Calculated properties

Q: What does r²SCAN+rVV10 give for BaCaTe2 (P63/mmc)?
A: The bulk over shear modulus is 1.75, the longitudinal sound speed is 3.62 km/s, the transverse sound speed is 2.06 km/s, the mean sound speed is 2.29 km/s, the Debye temperature is 205 K and the minimum lattice thermal conductivity is 0.39 W/(m K).

Task: estimate the r²SCAN+rVV10 result for Rb3CeDy2S6 (C2/m) (remark: 4f levels left out).
Answer: energy above hull 4 meV/atom, density 4.56 g/cm³ and net moment without the 4f moments of Dy 0.00 μB per formula unit

Q: What does hybrid DFT (HSE06) give for Ga4AsPSb2 (I-4)?
A: The density is 5.217 g/cm³, the mean distance to the nearest neighbour is 2.465 Å, the lattice constant a is 5.859 Å, the lattice constant c is 11.65 Å, the mean distance from As to its 4 nearest neighbours is 2.473 Å and the mean distance from P to its 4 nearest neighbours is 2.394 Å.

Q: What does DFT (r2SCAN) give for SrAg₂GaSn (Imm2)?
A: The field gradient Vzz (Sr) is -2.39 ×10²¹ V/m², the field gradient's asymmetry (Sr) is 0.80, the quadrupole coupling size (Sr) is 17.6 MHz, the highest NQR line (Sr) is 2.77 MHz, the field gradient Vzz (Ga) is 1.14 ×10²¹ V/m² and the field gradient's asymmetry (Ga) is 0.82.

Task: estimate the DFT (r2SCAN) result for Rb₂Ga₂As₂O₇ (P3̄m1).
Answer: energy above hull 0.0 meV/atom, cohesive energy 4.36 eV/atom and density 4.02 g/cm³

Q: What does r²SCAN with HSE06 band edges give for La replacing Ca in SrCaO₂ (I4₁/amd) (growth conditions giving the lowest defect formation energy) (remark: further charges may be stable)?
A: The formation energy with Fermi level in mid gap is -1.48 eV.

Task: estimate the r²SCAN+U shifted to the HSE06 gap result for Ca₂MnAl₂Si₄BO₁₆ (P1̄).
Answer: theoretical onset above band gap 0.01 eV, onset of direct absorption at 10 per μm 1.41 eV, direct absorption at 589 nm 0.00 per μm and efficiency of an ideal solar cell 0.5 μm thick by direct absorption 15.6 %

Q: What does r²SCAN+rVV10 give for K₄Ac₃NpTe₈ (R3̄m)?
A: The net magnetic moment is 0.25 μB per atom.

Q: What does r²SCAN+rVV10 give for La₄SiTeSe₂ (P2/m)?
A: The resistivity times mean free path along worst axis is 29.7 ×10⁻¹⁶ Ω m².

Task: estimate the DFT (r2SCAN) result for La6RhPd5 (Immm).
Answer: permittivity at 633 nm (ε1) 4.4 and permittivity at 633 nm (ε2) 20

Q: What does r²SCAN+U give for TiV3O8 (P1)?
A: The elastic constant (C24) is -3.5 GPa, the elastic constant (C25) is 6.0 GPa, the elastic constant (C26) is 23.1 GPa, the elastic constant (C34) is -8.6 GPa, the elastic constant (C35) is -8.3 GPa and the elastic constant (C36) is 6.4 GPa.

Task: estimate the r²SCAN+rVV10 result for Li4Tb3DyTe8 (R-3m).
Answer: electron density of states mass 0.99 m_e, effective density of conduction states at 300 K 2.5e+19 per cm³, distance to the next conduction band 0.00 eV, hole mass 0.56 m_e, hole density of states mass 1.5 m_e and effective density of valence states at 300 K 4.6e+19 per cm³

Q: What does DFT (r2SCAN) give for Mg₂Ru₅SnSi₂ (P4/mbm)?
A: The plasma frequency is 3.68 eV, the rms Fermi velocity is 3.61 ×10⁵ m/s, the resistivity times mean free path is 16.2 ×10⁻¹⁶ Ω m², the lowest plasma frequency is 2.83 eV, the highest plasma frequency is 4.95 eV and the resistivity times mean free path along best axis is 9.38 ×10⁻¹⁶ Ω m².

Task: estimate the r²SCAN with HSE06 band edges result for H at an interstitial site in Cu₃NbSe₂S₂ (Cmm2) (growth conditions giving the lowest defect formation energy).
Answer: formation energy with Fermi level at valence band top (charge +1) 0.91 eV, formation energy with Fermi level at valence band top (charge 0) 2.16 eV and formation energy with Fermi level at valence band top (charge -1) 3.62 eV

Q: What does DFT (PBEsol) give for LiIrSe₂ (R3̄m) (remark: without LO-TO splitting)?
A: The highest zone-center phonon frequency is 213 cm⁻¹.

Q: What does DFT (r2SCAN) give for AgBi2ScS5 (Cmc21)?
A: The electron mass (along a) is 0.18 m_e, the electron mass (along b) is 0.45 m_e and the electron mass (along c) is 0.61 m_e.

Q: What does r²SCAN+U give for MnGe₂F₆ (C2/c)?
A: The mean electron effective mass is 1.40 electron masses.

Q: What does r²SCAN+rVV10 give for Ba₃SrTe₄ (Cmmm)?
A: The elastic constant (C44) is 12.6 GPa, the elastic constant (C55) is 35.9 GPa and the elastic constant (C66) is 12.7 GPa.

Task: estimate the DFT (r2SCAN) result for V₂MnIr₂CuAl₂ (P4̄m2).
Answer: states at the Fermi level per eV per atom of its element (V 3d) 0.87, states at the Fermi level per eV per atom of its element (Mn 3d) 0.61, states at the Fermi level per eV per atom of its element (Ir 5d) 0.23, states at the Fermi level per eV per atom of its element (Cu 3d) 0.079 and states at the Fermi level per eV per atom of its element (Al 3p) 0.13

Task: estimate the hybrid DFT (HSE06) result for Li on Cd's site in CsHoCdTe3 (Cmcm) (remark: 4f levels left out).
Answer: transition level above valence band (0/-1) 0.05 eV and transition level below conduction band (0/-1) 2.15 eV

Task: estimate the r²SCAN+rVV10 result for Fd-3m Ge(110) on Pnnm FeSe2(101).
Answer: work of separation 1.34 J/m² and shortest distance across 2.39 Å

Task: estimate the r²SCAN+rVV10 result for Na2CuHgBr6 (P1).
Answer: electron mass (at 11° from [011]) 5.6 m_e and electron mass (at 10° from [01−1]) 20 m_e

Task: estimate the r²SCAN with HSE06 band edges result for a missing Bi atom in Ba₂Bi₂O₅ (P2₁/c).
Answer: unpaired electrons (charge +3) 0.00, unpaired electrons (charge +2) 1, unpaired electrons (charge +1) 0.00, unpaired electrons (charge 0) 1, unpaired electrons (charge -1) 0.00 and unpaired electrons (charge -2) 1

Q: What does r²SCAN+rVV10 shifted to the HSE06 gap give for LiBiNpS₄ (Imma)?
A: The refractive index at long wavelengths is 2.55, the electronic permittivity is 6.48, the refractive index at 589 nm is 2.77, the birefringence at long wavelengths is 0.072, the birefringence at 589 nm is 0.155 and the onset of direct absorption at 1 per μm is 2.22 eV.

Q: What does DFT (r2SCAN) give for Bi3AlMo2O12 (C2/c)?
A: The electrons per atom (filled shells, Bi 6s) is 1.8, the band centre from the valence band top (filled shells, Bi 6s) is -7.85 eV, the electrons per atom (filled shells, Bi 6p) is 1.2, the band centre from the valence band top (filled shells, Bi 6p) is -3.83 eV, the electrons per atom (filled shells, Al 3p) is 0.7 and the band centre from the valence band top (filled shells, Al 3p) is -3.42 eV.

Task: estimate the DFT (LDA) result for the (100) surface of Zr2Te (C2/m) (15.2 Å film).
Answer: density of states within about 0.2 eV of the Fermi level 0.968 states/eV per atom

Task: estimate the PBEsol+D3(BJ) result for alpha-HgS.
Answer: theoretical band gap 1.35 eV
As measured, HgS (P3221) has a band gap of 2.0 eV.

Q: What does DFT (r2SCAN) give for VZn₂ (I4/mmm)?
A: The plasma frequency is 4.37 eV, the rms Fermi velocity is 5.77 ×10⁵ m/s, the resistivity times mean free path is 17.4 ×10⁻¹⁶ Ω m², the lowest plasma frequency is 3.07 eV, the highest plasma frequency is 4.90 eV and the resistivity times mean free path along best axis is 14.2 ×10⁻¹⁶ Ω m².

Q: What does revPBE+D3 give for Heusler Ni₂ZrAl?
A: The formation energy is -0.64 eV per atom.

Q: What does r²SCAN+rVV10 give for Ba₂Au₂Bi₃ (C2/m) (remark: metallic, and in good metals electrons carry most of the heat)?
A: The bulk over shear modulus is 2.25, the longitudinal sound speed is 2.82 km/s, the transverse sound speed is 1.49 km/s, the mean sound speed is 1.67 km/s, the Debye temperature is 159 K and the minimum lattice thermal conductivity is 0.33 W/(m K).

Task: estimate the DFT (r2SCAN) result for WGa₂OF₅ (I4mm).
Answer: theoretical band gap 0.00 eV

Task: estimate the DFT (r2SCAN) result for WMo₂Cr (P4mm).
Answer: electrons per atom (filled shells, W 5d) 4.8, band centre from the Fermi level (filled shells, W 5d) -3.07 eV, electrons per atom (filled shells, Mo 4d) 5.2, band centre from the Fermi level (filled shells, Mo 4d) -2.97 eV, electrons per atom (filled shells, Cr 3d) 5.1 and band centre from the Fermi level (filled shells, Cr 3d) -2.27 eV